First-principles data

Compound  Space group  Case  Functional  Remark  Result  experiment
Ba3Fe2TiO9  P63mc  -  r2SCAN+U  -  volume 13 Å³/atom  -
Sr6MgMo3O14  P1  -  r2SCAN+U  -  density 5.44 g/cm³  -
Ag6HgF12  R-3  -  HSE  -  calculated gap of one spin 3.76 eV  -
K4AuI2Cl  P2/m  -  r²SCAN  -  energy relative to the P-1 order -7.511 meV/atom  -
La2CuAl6Si4  R-3m  strontium at the lanthanum position, 1 in 8  r²SCAN  -  density of states within about 0.4 eV of the Fermi level 0.251 states/eV per atom  -
K2NiF4-type barium orthostannate  -  -  r²SCAN  -  volume 16 Å³/atom  volume = 16.17 Å³/atom (diffraction)
Ag2Zn(SCN)4  C2/c  -  r²SCAN  -  distance to the next valence band 0.01 eV  -
monazite-type calcium selenate  P21/c  -  r²SCAN  -  electronic permittivity by r2SCAN 2.98  -
Zr2N2Se  P63/mmc  interstitial Se  r2SCAN with HSE06 band edges  further charges may be stable  transition level above valence band (+2/0) 0.53 eV; transition level below conduction band (+2/0) 0.63 eV  -
MgZn3Se3Te  P3m1  -0.5% biaxial strain in the (11-20) plane  HSE  -  volume 25 Å³/atom  -
LaCu2O4  C2/c  -  r²SCAN  -  highest mode slope 4.5 cm-1/GPa; highest mode Gruneisen parameter 1.11; least Gruneisen parameter of modes from 50 cm-1 0.07; bulk modulus 152 GPa  -
Li2PaUN4  I-4m2  -  r²SCAN  -  other spins edge below the valence band top 1.12 eV; other spins edge above the conduction band bottom 0.37 eV  -
(111)-oriented ScAu2In surface  Fm-3m  terminated by Au over Sc  r²SCAN  -  work function 4.8 eV  -
PrMgSn  I4/mmm  -  r²SCAN  -  states at Fermi level with spin-orbit coupling 0.43 per eV per atom  -
Rb2ScInO4  P-3m1  -  r²SCAN  -  energy above hull 4 meV/atom; cohesive energy 4.74 eV/atom; density 5.44 g/cm³  -
CeCoGe3  I4mm  +0.5% uniaxial strain along [100]  r2SCAN-L  -  density of states within about 0.2 eV of the Fermi level 1.280 states/eV per atom  -